Calculated properties

rVV10 predicts that 2H-SnS2 [P-3m1] (remark: without LO-TO splitting) has a highest zone-center phonon frequency of 313 cm-1. Measurements on SnS2 (P-3m1) find a highest zone-centre phonon of 339 cm⁻¹ (single crystal, room-temperature far-infrared reflectivity). r2SCAN+rVV10 with HSE06 band edges gives a ZnSiAs₂(110) (I-42d)/AlInP₂(100) (P-4m2) [zincblende (110)] heterostructure, lattice match 2 a valence offset (film less substrate) of 0.569 eV and a conduction offset (film less substrate) of 0.0757 eV. HSEsol gives Cs24Th11TiSe36 [Cm] a calculated band gap with spin-orbit coupling of 2.35 eV, a density of 5.46 g/cm³ and an energy above competing phases of 20 meV/atom. HSE06 predicts that Ba₂Mg [I4/mmm, #139] has a formation energy of -0.05 eV/atom. r2SCAN with spin–orbit coupling gives I₄MgTi [P2/m, #10] a magnetic anisotropy constant of 0.059 MJ/m³ and a magnetic anisotropy energy of 0.076 meV per magnetic atom. HSE06 with spin–orbit coupling predicts that mobile holes (h⁺) in Al₃GaO₆ [P-1, #2] has a highest power factor over relaxation time (300 K) of 11 ×10¹⁰ W/(m K² s), a highest power factor over relaxation time (600 K) of 24 ×10¹⁰ W/(m K² s) and a highest power factor over relaxation time (900 K) of 29 ×10¹⁰ W/(m K² s). r2SCAN predicts that GeLa₃NiS₇ [P1, #1] has an elastic constant (C44) of 31.2 GPa, an elastic constant (C55) of 30.3 GPa, an elastic constant (C66) of 30.5 GPa, an elastic constant (C14) of 0.1 GPa, an elastic constant (C15) of -0.1 GPa and an elastic constant (C16) of -0.3 GPa. r2SCAN predicts that YAuZn3 [Cmcm] has a plasma frequency of 5.93 eV, a rms Fermi velocity of 7.52 ×10⁵ m/s, a resistivity times mean free path of 11.1 ×10⁻¹⁶ Ω m², a lowest plasma frequency of 5.37 eV, a highest plasma frequency of 6.44 eV and a resistivity times mean free path along best axis of 9.32 ×10⁻¹⁶ Ω m². r2SCAN gives Zr6P2S [C2/m] a mean Bader charge (Zr) of 0.94 e, a mean Bader charge (P) of -1.98 e and a mean Bader charge (S) of -1.69 e. the Bethe-Salpeter equation (on r2SCAN's bands) predicts that Sn(TeO3)2 [P21/c] (gap: G0W0) has a binding energy of the lowest singlet exciton by the Bethe-Salpeter equation of 0.793 eV, a height of the first bright exciton above the lowest singlet of 0.000 meV, a separation of the lowest singlet from the first that isn't dark of 0.000 meV, a total oscillator strength of the first bright exciton of 1.33 per nm³, a best-polarised oscillator strength of the first bright exciton of 4.0 per nm³ and a height of the lowest singlet exciton above the lowest triplet of 625.6 meV. r2SCAN gives Hf4RhAl [I422] a states at Fermi level with spin-orbit coupling of 0.63 per eV per atom and a cohesive energy with spin-orbit coupling of 5.93 eV/atom. r2SCAN predicts that GaGeLaSr [Amm2, #38] has a permittivity at 633 nm (ε1) of 7.7 and a permittivity at 633 nm (ε2) of 15. r2SCAN predicts that Be₇HgTe₈ [P-42m, #111] has a volume of 24.1 Å³/atom. r2SCAN with spin–orbit coupling gives Co₈GeMn₄Si₃ [R-3m, #166] a magnetic anisotropy constant of 0.0059 MJ/m³, a magnetic anisotropy energy of 0.0005 meV per magnetic atom, a magnetic anisotropy field of 0.011 T, a magnetic hardness parameter of 0.07, a bound on the energy product of 12 kJ/m³ and a spin magnetisation of 1.32 T. r2SCAN gives Fe₂S₃V [P2₁/m, #11] a mean field temperature of 2090 K, a Curie Weiss temperature of -526 K, a magnon bandwidth of 699 meV and a fastest magnon speed of 35 km/s. r2SCAN gives the BInIr₃(111) surface [Pm-3m, #221] a surface energy of 1.81 J/m2. r2SCAN predicts that AlBaInPd₂ [P4/nmm, #129] has a states at the Fermi level of 0.53 per eV per atom. r2SCAN+U predicts that Ni₂O₁₄P₄Si [C2/c, #15] has a rms displacement at 298 K (Ni, a) of 0.076 Å, a rms displacement at 298 K (Ni, b) of 0.079 Å, a rms displacement at 298 K (Ni, c) of 0.081 Å, a rms displacement at 298 K (Si, a) of 0.060 Å, a rms displacement at 298 K (Si, b) of 0.072 Å and a rms displacement at 298 K (Si, c) of 0.063 Å. r2SCAN predicts that AuPdSc₂ [Fm-3m, #225] has a permittivity at 633 nm (ε1) of -4.4 and a permittivity at 633 nm (ε2) of 5.1. HISS predicts that Ba₂Cu₆In [P-3m1, #164] (at the lattice parameters of Ba₂Ag₆In) has a calculated band gap of 0.00 eV. r2SCAN with spin–orbit coupling predicts that electrons in InAl2As3 [Cc] has a highest power factor over relaxation time (300 K) of 14 ×10¹⁰ W/(m K² s), a highest power factor over relaxation time (600 K) of 45 ×10¹⁰ W/(m K² s) and a highest power factor over relaxation time (900 K) of 85 ×10¹⁰ W/(m K² s). r2SCAN gives ScNi2In [Fm-3m] a highest phonon energy of 31 meV. r2SCAN+U gives K3MnF6 [P21/c] an energy above hull of 0.0 meV/atom and a density of 2.88 g/cm³. r2SCAN gives C on Al's site next to C on Al's site in alpha-Al2O3 [R-3c] (remark: the host may rearrange around C_Al–C_Al(0); C_Al–C_Al(0) may not be converged) a metastable transition level above valence band (+1/0) of 0.54 eV and a metastable transition level above valence band (0/-1) of 4.75 eV.